Compound; Symmetry; Case; experimental value; Theory; Remark; Result
monoclinic La6As3PS2(001); #12; terminated by half a plane of As, with La and S beneath; -; r²SCAN+rVV10; -; surface energy σ 1.38 J m-2
tetragonal YScO2S; #99; -; -; HSE06; -; calculated band gap 4.40 eV
monoclinic BaV4O9; #13; -; -; r²SCAN+U; -; "u_rms(Ba) along a at 298 K 0.107 Å; RMS atomic displacement (Ba, b axis, 298 K) 0.098 Å; Ba c-axis RMS displacement at 298 K 0.117 Å; u_rms(V) along a at 298 K 0.077 Å; RMS atomic displacement (V, b axis, 298 K) 0.063 Å; V c-axis RMS displacement at 298 K 0.064 Å"
tetragonal Rh2PtIn; #139; -; -; r2SCAN; -; "absorptive part of the interband relative permittivity at 3 eV 15; absorptive part of the interband relative permittivity at 5 eV 5.4"
orthorhombic HfWB2; #38; -; -; PET-OMAD-S (machine-learned potential); -; lowest optical phonon frequency at Γ (imaginary shown as negative) 153.4 cm^-1
PtAlGe; F-43m; -; -; AM05; -; average volume per atom 17.2 Å³ per atom
cubic Ni2SiO4; #227; -; bulk modulus 223 GPa (powder X-ray diffraction under hydrostatic pressure); PBEsol; -; B0 222 GPa
hexagonal Ca2LaSi6; #191; -; -; r2SCAN; -; "CIELAB lightness 81; a* coordinate in CIELAB color space 6; b* (CIELAB color) 17; chroma in the CIE L*a*b* colour space 18"
tetragonal NaBaTeF; #129; -; -; PBEsol; -; me* 0.32 m0
Fm-3m TaC(100) on Fm-3m HfN(100); -; -; -; r²SCAN+rVV10; -; "work of separation per unit area 3.95 J m-2; shortest distance across the interface 2.20 Å; contact potential difference V_CPD 1.47 eV"
YNiRu2Ga4; R-3m; -; -; r2SCAN; -; "zz component of the Y electric-field-gradient tensor in its principal axis system 0.40 ×10²¹ V/m²; quadrupole asymmetry parameter for yttrium 0.00; zz component of the Ni electric-field-gradient tensor in its principal axis system -0.31 ×10²¹ V/m²; quadrupole asymmetry parameter for nickel 0.00; Ni quadrupolar coupling magnitude 1.20 MHz; highest zero-field quadrupole resonance frequency of the Ni nuclei 0.600 MHz"
orthorhombic Sr3Pd2In9; #71; -; -; r2SCAN; -; "zz component of the Pd electric-field-gradient tensor in its principal axis system -2.17 ×10²¹ V/m²; quadrupole asymmetry parameter for palladium 0.67; Pd quadrupolar coupling magnitude 34.6 MHz; highest zero-field quadrupole resonance frequency of the Pd nuclei 9.67 MHz"
monoclinic IrV3O9; #15; substitutional N on the O site (N_O), 8f (0.1, 0.39, 0.91), growth conditions giving the lowest defect formation energy; -; r²SCAN with HSE06 band edges; -; energy of formation for net charge -1 with the electron chemical potential at the VBM 4.14 eV
rhombohedral Sc2Ga2AlN5; #160; substitutional Ti on the Sc site (TiSc) (site 2 of 2), 1/8 substitution; -; HSE06; -; ΔE_sub 1.40 eV
CoAu3Sn4; P-3m1; -; -; BLYP; doubtful: it includes the strain energy of another functional's geometry; ΔEf -0.02 eV atom⁻¹
orthorhombic CsLa2Cl8; #65; -; -; r²SCAN+rVV10; -; magnetization M 0.00 Bohr magnetons per atom